Simulation summary

SrAlGe in P-6m2 | r2SCAN | formation energy: -0.56 eV per atom
AlB2-type ScB$_2$ in P6/mmm | r2SCAN | highest mode slope: 5.9 cm-1/GPa | highest mode Gruneisen parameter: 1.52 | least Gruneisen parameter of modes from 50 cm-1: 0.87 | bulk modulus: 195 GPa [expt.: bulk modulus 196 GPa (powder, high-pressure X-ray diffraction)]
hexagonal YbCsSe$_2$ in P6$_3$/mmc | r2SCAN+rVV10 | shear modulus: 19.8 GPa | Young's modulus: 50.6 GPa | Poisson ratio: 0.28 | density: 6.13 g/cm³ | hydrostatic bulk modulus: 37.4 GPa | universal anisotropy index: 0.10 [expt.: bulk modulus 45.8 GPa (powder, 295 K, synchrotron XRD in a diamond anvil cell)]
monoclinic ZrO2 in P21/c, As on O's site, site 4e at 0.43 0.17 0.66 | r2SCAN with HSE06 band edges (remark: further charges may be stable) | zero phonon line (hole capture at charge -1): 3.34 eV | mean phonon energy (hole capture at charge -1): 56 meV | emission peak if radiative (hole capture at charge -1): 2.39 eV
orthorhombic NiNa$_2$F$_4$ in Pbca | r2SCAN+U | energy above hull: 15 meV/atom | density: 3.49 g/cm³
Ta3Mo4Re2Fe in P4/mmm, (001) surface | r2SCAN | work function: 4.10 eV
tetragonal TaFePb$_2$O$_6$ in P4/mmm | PBEsol (remark: not the ground state) | volume: 12.5 Å³ per atom
Y5Co2O12 in P1 | r2SCAN+U | density: 5.30 g/cm³
orthorhombic Hg$_2$PdK$_3$ in Immm | r2SCAN | shear modulus: 4 GPa | Young's modulus: 10 GPa
monoclinic RhCuCa$_3$O$_6$ in C2/c, at a temperature of 300 K | r2SCAN | frequency below which heat is carried in 100 nm grains (50%): 83 cm-1 | frequency below which heat is carried in 100 nm grains (90%): 240 cm-1
orthorhombic AgSc in Cmcm | optB88-vdW | volume: 20.4 Å³ per atom [expt.: AgSc (Pm-3m): volume 19.86 Å³/atom (diffraction)]
hexagonal Re$_2$C in P6$_3$/mmc | r2SCAN | elastic constant C33: 995 GPa | elastic constant C44: 266 GPa | elastic constant C66: 267 GPa
triclinic V$_4$Bi$_6$SrO$_{20}$ in P-1, Bi–Sr exchange defect, charge: 0 | r2SCAN | energy to exchange two nearby atoms: 0.32 eV
CdSiO3 in C2/c | r2SCAN shifted to the HSE06 gap | refractive index at long wavelengths: 1.75 | electronic permittivity: 3.06 | refractive index at 589 nm: 1.77 | birefringence at long wavelengths: 0.052 | birefringence at 589 nm: 0.056 | Abbe number: 53 [expt.: CdSiO3 (orthorhombic): refractive index 1.739 (at 589 nm, single value)]
dysprosium/aluminum antimonide (110) | r2SCAN with HSE06 band edges (remark: this method failed a lab check: a barrier's change between two contacts on one III–V crystal; this method failed a lab check: a barrier's change between two nitrides or other such compounds on Si or Ge; 4f levels left out) | electron barrier: 0.66 eV | hole barrier: 0.92 eV
benitoite-type CaKP$_3$O$_9$ | r2SCAN | gap slope with pressure: 69.3 meV/GPa | calculated gap slope with log volume: -3.33 eV | calculated least direct gap slope with log volume: -3.93 eV | hydrostatic bulk modulus: 48.1 GPa